Within DFT-r2SCAN, tetragonal La<sub>2</sub>CuGa<sub>4</sub>Al<sub>3</sub> (P-4m2) is found to have a Ga–Al nearest-neighbor distance of 2.51 angstrom, a Cu–Ga nearest-neighbor distance of 2.56 angstrom and a La–Al nearest-neighbor distance of 3.31 angstrom.

Measurements on FeF3 (Fd-3m) find an ordered moment of 3.32 μB (for Fe, by neutron scattering). Measurements on FeF3 (R-3c) find a saturation magnetisation of 0.004 T (300 K, weak ferromagnetic moment). orthorhombic ferric fluoride (FeF<sub>3</sub>) (Cmcm) was studied in r2SCAN+U, where its max. atomic moment equals 3.88 μB, its μ_0M_s equals 0.00 T and its magnetic energy difference ΔE = E<sub>other</sub> − E<sub>FM</sub> (lowest-energy other order) equals -84 meV per magnetic atom.

triclinic Bi<sub>17</sub>W<sub>3</sub>O<sub>34</sub> (P1) was studied in r2SCAN+U, where its effective mass of electrons equals 3.50 m0.

rhombohedral Fr<sub>2</sub>NaGa<sub>3</sub>F<sub>12</sub> (R-3m) was studied in DFT-r2SCAN, where its mean Fr Bader volume equals 41.0 Å3, its mean Na Bader volume equals 7.9 Å3, its mean Ga Bader volume equals 6.4 Å3 and its mean F Bader volume equals 14.8 Å3.